With r2SCAN+U, we obtain for ScTiVO4 [P41] a modulus of rigidity of 49.8 GPa and an elastic modulus of 137 GPa.
Calculations on the Sr-Hg-In compound SrHg2In2 [I4/mmm, tetragonal] with r2SCAN+rVV10 yield a modulus of rigidity of 20 GPa and an elastic modulus of 54 GPa.
With r2SCAN+rVV10, we obtain for rock-salt PbTe a modulus of rigidity of 28 GPa and an elastic modulus of 69 GPa. Experiment gives it a shear modulus of 22 GPa (cubic, 293 K, polycrystal average from single-crystal data) and a Young's modulus of 56 GPa (cubic, 293 K, polycrystal average from single-crystal data).
Calculations on calcium ruthenium rhodium boride (Ca2Ru2Rh3B4) [Fmmm, orthorhombic] with DFT (r2SCAN) yield a modulus of rigidity of 77.1 GPa, an elastic modulus of 200 GPa, a Poisson's ratio of 0.30, a calculated density of 6.97 g/cm3, a bulk modulus B of 162 GPa and a Ranganathan–Ostoja-Starzewski anisotropy index of 0.37.
With r2SCAN+rVV10, we obtain for KSc21Te32 [P2/m] a modulus of rigidity of 14 GPa and an elastic modulus of 35 GPa.
With DFT (r2SCAN), we obtain for AsBa2Pt6Si [R-3m, rhombohedral] a modulus of rigidity of 33.2 GPa, an elastic modulus of 91.2 GPa, a Poisson's ratio of 0.38, a calculated density of 12.1 g/cm3, a bulk modulus B of 122 GPa and a Ranganathan–Ostoja-Starzewski anisotropy index of 0.87.
Calculations on calcium nickel gold germanide (Ca2Ni3AuGe4) [P-4m2, tetragonal] with DFT (r2SCAN) yield a modulus of rigidity of 39.6 GPa, an elastic modulus of 105 GPa, a Poisson's ratio of 0.33, a calculated density of 7.26 g/cm3, a bulk modulus B of 103 GPa and a Ranganathan–Ostoja-Starzewski anisotropy index of 0.46.
With DFT (r2SCAN), we obtain for NdNiP [P63/mmc] a modulus of rigidity of 58.0 GPa, an elastic modulus of 150 GPa, a Poisson's ratio of 0.30, a calculated density of 7.09 g/cm3, a bulk modulus B of 120 GPa and a Ranganathan–Ostoja-Starzewski anisotropy index of 0.20.
With DFT (r2SCAN), we obtain for cadmium zinc oxide (Cd3ZnO4) [Pmn21, orthorhombic] a modulus of rigidity of 20.8 GPa, an elastic modulus of 58.9 GPa, a Poisson's ratio of 0.42, a calculated density of 6.45 g/cm3, a bulk modulus B of 115 GPa and a Ranganathan–Ostoja-Starzewski anisotropy index of 0.05.
Calculations on titanium aluminum silicide (Ti4AlSi7) [Pmm2, orthorhombic] with DFT (r2SCAN) yield a modulus of rigidity of 117 GPa and an elastic modulus of 273 GPa.
With DFT (r2SCAN), we obtain for the Mg-Zr compound Mg7Zr [I4/mmm, tetragonal] a modulus of rigidity of 31.4 GPa, an elastic modulus of 76.8 GPa, a Poisson's ratio of 0.22, a calculated density of 2.43 g/cm3, a bulk modulus B of 46.3 GPa and a Ranganathan–Ostoja-Starzewski anisotropy index of 1.6.
Calculations on the Li-Tl-In-Bi compound Li4TlInBi2 [P-3m1, trigonal] with r2SCAN+rVV10 yield a modulus of rigidity of 21 GPa and an elastic modulus of 52 GPa.
With r2SCAN+U, we obtain for FeO4Se [Cmcm, orthorhombic] a modulus of rigidity of 35.8 GPa, an elastic modulus of 90.9 GPa, a Poisson's ratio of 0.27, a calculated density of 4.36 g/cm3, a bulk modulus B of 60.2 GPa and a Ranganathan–Ostoja-Starzewski anisotropy index of 0.76.
With DFT (r2SCAN), we obtain for Sc2O3 [R-3c] a modulus of rigidity of 89.2 GPa, an elastic modulus of 231 GPa, a Poisson's ratio of 0.30, a calculated density of 3.92 g/cm3, a bulk modulus B of 187 GPa and a Ranganathan–Ostoja-Starzewski anisotropy index of 0.13. Measurements on Sc2O3 (Ia-3) find a Young's modulus of 221 GPa, a Poisson's ratio of 0.288 (polycrystal, 99.8% dense, ultrasonic pulse-echo), a density of 3.864 g/cm³ (powder, given as specific gravity) and a bulk modulus of 154 GPa. Measurements on Sc2O3 (cubic, Ia-3) find a shear modulus of 90 GPa (293 K).
With DFT (r2SCAN), we obtain for potassium titanium oxide (K2Ti3O7) [P21/m, monoclinic] a modulus of rigidity of 43 GPa and an elastic modulus of 112 GPa.
Calculations on the La-Mg-Pd compound LaMg2Pd [Cmcm, orthorhombic] with DFT (r2SCAN) yield a modulus of rigidity of 25 GPa and an elastic modulus of 65 GPa.
Calculations on the Ru-Ir-Pd compound RuIrPd2 [R3m, rhombohedral] with DFT (r2SCAN) yield a modulus of rigidity of 99.8 GPa, an elastic modulus of 265 GPa, a Poisson's ratio of 0.33, a calculated density of 14.6 g/cm3, a bulk modulus B of 253 GPa and a Ranganathan–Ostoja-Starzewski anisotropy index of 0.58.
Calculations on κ-Mo4O3Zr9 with DFT (r2SCAN) yield a modulus of rigidity of 72.1 GPa, an elastic modulus of 189 GPa, a Poisson's ratio of 0.31, a calculated density of 7.55 g/cm3, a bulk modulus B of 164 GPa and a Ranganathan–Ostoja-Starzewski anisotropy index of 0.05.
With DFT (r2SCAN), we obtain for terbium mercury sulfide (Tb4HgS2) [Cmcm, orthorhombic] a modulus of rigidity of 36 GPa and an elastic modulus of 95 GPa.
With r2SCAN+U, we obtain for manganese chromium oxide (Mn3Cr3O8) [C2/m, monoclinic] a modulus of rigidity of 60.0 GPa, an elastic modulus of 162 GPa, a Poisson's ratio of 0.35, a calculated density of 4.90 g/cm3, a bulk modulus B of 181 GPa and a Ranganathan–Ostoja-Starzewski anisotropy index of 0.57.
With DFT (r2SCAN), we obtain for the Y-Mg-Co-Ni compound YMgCo2Ni2 [Imm2, orthorhombic] a modulus of rigidity of 48.8 GPa, an elastic modulus of 129 GPa, a Poisson's ratio of 0.32, a calculated density of 6.74 g/cm3, a bulk modulus B of 121 GPa and a Ranganathan–Ostoja-Starzewski anisotropy index of 0.64.
Calculations on the Pd-Cu-Au compound Pd9CuAu2 [P4/mmm, tetragonal] with DFT (r2SCAN) yield a modulus of rigidity of 48.9 GPa, an elastic modulus of 134 GPa, a Poisson's ratio of 0.37, a calculated density of 13 g/cm3, a bulk modulus B of 175 GPa and a Ranganathan–Ostoja-Starzewski anisotropy index of 1.3.
With DFT (r2SCAN), we obtain for the Hf-Ru-Zn compound Hf4RuZn3 [P4/mmm, tetragonal] a modulus of rigidity of 65.0 GPa, an elastic modulus of 169 GPa, a Poisson's ratio of 0.30, a calculated density of 12 g/cm3, a bulk modulus B of 142 GPa and a Ranganathan–Ostoja-Starzewski anisotropy index of 0.70.
With r2SCAN+rVV10, we obtain for sulvanite-type Cu3TaSe4 [P-43m] a modulus of rigidity of 26 GPa and an elastic modulus of 64 GPa.
Calculations on Mn4N12OP6 [I-43m, cubic] with DFT (r2SCAN) yield a modulus of rigidity of 74.0 GPa, an elastic modulus of 192 GPa, a Poisson's ratio of 0.30, a calculated density of 3.63 g/cm3, a bulk modulus B of 158 GPa and a Ranganathan–Ostoja-Starzewski anisotropy index of 0.30.
With r2SCAN+rVV10, we obtain for rooseveltite (AsBiO4) a modulus of rigidity of 45 GPa and an elastic modulus of 118 GPa.
With DFT (r2SCAN), we obtain for MnNiAl2 [P4/mmm] a modulus of rigidity of 77 GPa and an elastic modulus of 188 GPa.
With DFT (r2SCAN), we obtain for the V-Mn-Fe compound VMnFe6 [Pm-3, cubic] a modulus of rigidity of 94.4 GPa, an elastic modulus of 233 GPa, a Poisson's ratio of 0.23, a calculated density of 7.49 g/cm3, a bulk modulus B of 145 GPa and a Ranganathan–Ostoja-Starzewski anisotropy index of 1.0.
Calculations on the Pr-Ni-Zn compound PrNiZn [P-62m, hexagonal] with DFT (r2SCAN) yield a modulus of rigidity of 28.5 GPa, an elastic modulus of 76.5 GPa, a Poisson's ratio of 0.34, a calculated density of 7.62 g/cm3, a bulk modulus B of 80.8 GPa and a Ranganathan–Ostoja-Starzewski anisotropy index of 0.42.
With DFT (r2SCAN), we obtain for La4PdCu3 [Pm] a modulus of rigidity of 12 GPa and an elastic modulus of 34 GPa.
With DFT (r2SCAN), we obtain for titanium tantalum carbide (Ti3TaC) [C2/m, monoclinic] a modulus of rigidity of 60.9 GPa, an elastic modulus of 162 GPa, a Poisson's ratio of 0.33, a calculated density of 7.39 g/cm3, a bulk modulus B of 161 GPa and a Ranganathan–Ostoja-Starzewski anisotropy index of 2.2.
Calculations on potassium thallium selenide (KTlSe) [P3m1, trigonal] with r2SCAN+rVV10 yield a modulus of rigidity of 8 GPa and an elastic modulus of 21 GPa.